Calculated properties

CoNi3Be5 (No. 156) was studied in DFT (r2SCAN), where its volume per atom equals 9 Å3/atom.
Within DFT (r2SCAN), Mg2PbSnSe4 (No. 25) is found to have a volume per atom of 25 Å3/atom.
CaY2Au3 (No. 123) was studied in WC, where its volume per atom equals 23 Å3/atom.
SrCu3Zn2 (No. 191) was studied in optB88-vdW, where its volume per atom equals 17 Å3/atom.
SnWO3 (No. 129) was studied in r2SCAN+rVV10, where its volume per atom equals 19 Å3/atom.
C6H6N2O2Te (P-1) was studied in rVV10, where its volume per atom equals 11 Å3/atom.
Within DFT (r2SCAN), Y3Cu3Ga8 (No. 12) is found to have a volume per atom of 18 Å3/atom.
In the lab, MgO (Fm-3m) shows a volume of 9.33 Å³/atom (diffraction). Within DFT (r2SCAN), B4 MgO is found to have a volume per atom of 12 Å3/atom.
Hf3MoN (Pm-3m) was studied in DFT (r2SCAN), where its volume per atom equals 17 Å3/atom.
TiTa4Mo (No. 12) (uniaxially strained by +1.5% along [100]) was studied in r2SCAN+D3(BJ)-ATM+SOC, where its volume per atom equals 17 Å3/atom.
Within DFT (r2SCAN), Ga4NP2Sb (P3m1) (-1% uniaxial strain along [1-100]) is found to have a volume per atom of 20 Å3/atom.
Within HSEsol, Zn3PBr2Cl (No. 6) is found to have a volume per atom of 26 Å3/atom.